DFT results

## chalcopyrite MgSiP2 [I-42d]
r²SCAN results
lowest q = 0 optical phonon frequency ν_opt (minus sign if imaginary): 132.5 cm⁻¹
orientationally averaged electronic relative permittivity ε_r,∞: 7.715
isotropically averaged refractive index n(λ → ∞): 2.777
observed: electronic permittivity = 7.622 (single crystal, along c, ellipsometry)

## rhombohedral RaBaSe2 [R-3m]
HSE results
lowest q = 0 optical phonon frequency ν_opt (minus sign if imaginary): 61.04 cm⁻¹

## tetragonal KAuSe2 [P4/mbm], biaxial ε_∥ = -2%, (100) plane
HISS results
lowest q = 0 optical phonon frequency ν_opt (minus sign if imaginary): 17.88 cm⁻¹

## Au3In [Pm-3m]
HSE results
lowest q = 0 optical phonon frequency ν_opt (minus sign if imaginary): 52.29 cm⁻¹

## monoclinic ordered FrCs0.5K1.5Cl3 [C2/m]
r²SCAN results
lowest q = 0 optical phonon frequency ν_opt (minus sign if imaginary): 36.92 cm⁻¹
orientationally averaged electronic relative permittivity ε_r,∞: 2.357
isotropically averaged refractive index n(λ → ∞): 1.535

## tetragonal Mg3PtZn2 [P4/mmm]
MACE-MPA-0 (machine-learned potential) results
lowest q = 0 optical phonon frequency ν_opt (minus sign if imaginary): 82.28 cm⁻¹

## Ba3In2O6 [I4/mmm], +1.5% shear strain between [110] and [001]
r²SCAN results
lowest q = 0 optical phonon frequency ν_opt (minus sign if imaginary): 59.85 cm⁻¹

## C6H15Cl3CuN2O [Pna21], at 1.5 GPa
r2SCAN+D3(BJ) results
lowest q = 0 optical phonon frequency ν_opt (minus sign if imaginary): 40.44 cm⁻¹

## Cu6Si2N [Fm-3m]
GGA-PBEsol results
lowest q = 0 optical phonon frequency ν_opt (minus sign if imaginary): 27.26 cm⁻¹

## Pb3SnS4 [Amm2], +0.8% biaxial strain in the (001) plane
r2SCAN+rVV10 results
lowest q = 0 optical phonon frequency ν_opt (minus sign if imaginary): -63.77 cm⁻¹

## rhombohedral ordered Cd0.6Hg0.4Se [R3m], biaxial ε_∥ = +1%, (10-10) plane
GGA-PBEsol results
lowest q = 0 optical phonon frequency ν_opt (minus sign if imaginary): 18.40 cm⁻¹

## monoclinic Nb10CoRh [C2/m], biaxial ε_∥ = +3%, (100) plane
PET-OMat-S (machine-learned potential) results
lowest q = 0 optical phonon frequency ν_opt (minus sign if imaginary): -39.21 cm⁻¹

## monoclinic CuBi2F8 [C2/m]
SevenNet-l3i5 (machine-learned potential) results
lowest q = 0 optical phonon frequency ν_opt (minus sign if imaginary): 62.19 cm⁻¹

## MAX-phase Nb2GaC, (10-10)-plane biaxial strain: +2.4%, cell clamped out of plane
GGA-PBEsol results
lowest q = 0 optical phonon frequency ν_opt (minus sign if imaginary): 73.88 cm⁻¹

## rhombohedral LaCu2Ga [R-3m]
MACE-MPA-0 (machine-learned potential) results
lowest q = 0 optical phonon frequency ν_opt (minus sign if imaginary): 41.14 cm⁻¹

## PbSiGe6 [I-4], +1% biaxial strain in the (001) plane
GGA-PBEsol results
lowest q = 0 optical phonon frequency ν_opt (minus sign if imaginary): 55.38 cm⁻¹

## Mg2CdZnSe4 [Amm2]
r2SCAN+D3(BJ) results
lowest q = 0 optical phonon frequency ν_opt (minus sign if imaginary): 38.23 cm⁻¹
orientationally averaged electronic relative permittivity ε_r,∞: 5.218
isotropically averaged refractive index n(λ → ∞): 2.284

## CdSiN2 [R-3m]
r²SCAN results
lowest q = 0 optical phonon frequency ν_opt (minus sign if imaginary): 129.2 cm⁻¹

## trigonal Mg2Y3Sn [P-3m1]
SevenNet-l3i5 (machine-learned potential) results
lowest q = 0 optical phonon frequency ν_opt (minus sign if imaginary): 73.80 cm⁻¹

## tetragonal BaPbF4 [P4/mmm]
GGA-PBEsol results
lowest q = 0 optical phonon frequency ν_opt (minus sign if imaginary): 54.98 cm⁻¹
orientationally averaged electronic relative permittivity ε_r,∞: 2.878
isotropically averaged refractive index n(λ → ∞): 1.696
birefringence (n_e − n_o): -0.022

## tetragonal LaVSe4 [I4_1/a]
optPBE-vdW results
lowest q = 0 optical phonon frequency ν_opt (minus sign if imaginary): 25.06 cm⁻¹

## trigonal CaSn2Se3 [P-3m1]
MACE-MPA-0 (machine-learned potential) results
lowest q = 0 optical phonon frequency ν_opt (minus sign if imaginary): 38.30 cm⁻¹

## L10 FePt [P4/mmm], pressure: 3 GPa
HSE results
lowest q = 0 optical phonon frequency ν_opt (minus sign if imaginary): 168.9 cm⁻¹

## ScZnPO [R-3m]
r²SCAN results
lowest q = 0 optical phonon frequency ν_opt (minus sign if imaginary): 98.57 cm⁻¹

## Ti3Mn [Immm]
r²SCAN results
lowest q = 0 optical phonon frequency ν_opt (minus sign if imaginary): 86.70 cm⁻¹

## monoclinic CdAlSiN3 [P2_1]
r²SCAN results
lowest q = 0 optical phonon frequency ν_opt (minus sign if imaginary): 114.4 cm⁻¹

## rhombohedral CdCN2 [R-3m], ε_[11-20] = -0.75%, uniaxial
r²SCAN results
lowest q = 0 optical phonon frequency ν_opt (minus sign if imaginary): 193.1 cm⁻¹
orientationally averaged electronic relative permittivity ε_r,∞: 4.146
isotropically averaged refractive index n(λ → ∞): 2.036

## BaCu4P2 [Cmmm]
GGA-PBEsol results
lowest q = 0 optical phonon frequency ν_opt (minus sign if imaginary): 72.38 cm⁻¹

## cubic ordered MgS0.25Se0.75 [Pm-3m]
r²SCAN results
lowest q = 0 optical phonon frequency ν_opt (minus sign if imaginary): 81.55 cm⁻¹

## Hg2Zn5S5Te2 [R3m]
PET-OMat-S (machine-learned potential) results
lowest q = 0 optical phonon frequency ν_opt (minus sign if imaginary): 21.48 cm⁻¹

## cubic NiSb2 [Fm-3m], at the lattice parameters of PtSb2
r²SCAN results
lowest q = 0 optical phonon frequency ν_opt (minus sign if imaginary): 78.47 cm⁻¹

## trigonal MgZn5S3Se3 [P3m1], biaxial ε_∥ = +1.2%, (0001) plane
r²SCAN results
lowest q = 0 optical phonon frequency ν_opt (minus sign if imaginary): 33.55 cm⁻¹
orientationally averaged electronic relative permittivity ε_r,∞: 5.512
isotropically averaged refractive index n(λ → ∞): 2.348
birefringence (n_e − n_o): -0.029